The 193Ir Mössbauer resonance in tetragonal BaIrSi (P4/nmm, #129) was studied in r2SCAN+rVV10, where its Ir isomer shift relative to Ir metal equals 0.02 mm/s. P vacancy in Ca2CuZn2P3 (P63/mmc) (site 4f at 1/3 2/3 0.07, in the growth that favours it most) was studied in r2SCAN with HSE06 band edges, where its ΔE$_f$(q = +1) with the Fermi energy at the VBM equals 1.65 eV and its ΔE$_f$(q = -1) with the Fermi energy at the VBM equals 2.93 eV. Within r2SCAN+rVV10, amorphous Nb$_{0.53}$La$_{0.47}$O$_{2.03}$ (remark: a learned potential made the glass) is found to have a 300 K min. thermal conductivity (Cahill-Pohl) of 0.80 W/m-K, a Cahill minimum lattice thermal conductivity κ$_{min}$ at high temperature of 0.87 W/m-K, a longitudinal sound velocity v$_l$ of 4.67 km/s and a shear sound velocity of 2.36 km/s. orthorhombic MoWPt$_4$Co$_2$ (Amm2, #38) (periodic 1/1 multilayer) was studied in EAM (force field), where its frequency of the highest optical mode at Γ in the computed cell equals 220.9 1/cm. Within r2SCAN with HSE06 band edges, the V$_{Cu}$ defect in monoclinic Cu$_2$CdSiSe$_2$S$_2$ (C2, #5) (under the most favorable growth conditions for the defect) is found to have a ΔE$_f$(q = 0) with the Fermi energy at the VBM of 1.04 eV and a ΔE$_f$(q = -1) with the Fermi energy at the VBM of 1.14 eV. Within r2SCAN+U, perovskite GdMnO$_3$ is found to have a c$_v$ at 298 K of 0.382 J/g·K. Experimentally, ScNbO4 (P2/c) has an optical gap of 4.8 eV (from a fit with excitons, not a Tauc plot, at room temperature, by diffuse reflectance, on a powder). monoclinic ScNbO$_4$ (C2/m, #12) (+2.4% isotropic strain within the (001) plane) was studied in DSH, where its computed E$_g$^dir equals 6.681 eV. Rb2PbTe3O12 (R-3m) was studied in r2SCAN shifted to the HSE06 gap, where its long-wavelength refractive index equals 1.89, its electronic dielectric constant equals 3.56, its n at 589 nm equals 1.95, its birefringence Δn at long wavelengths equals 0.001, its birefringence Δn at 589 nm equals 0.007 and its photon energy hν at the 1 per micron onset of direct absorption equals 3.16 eV.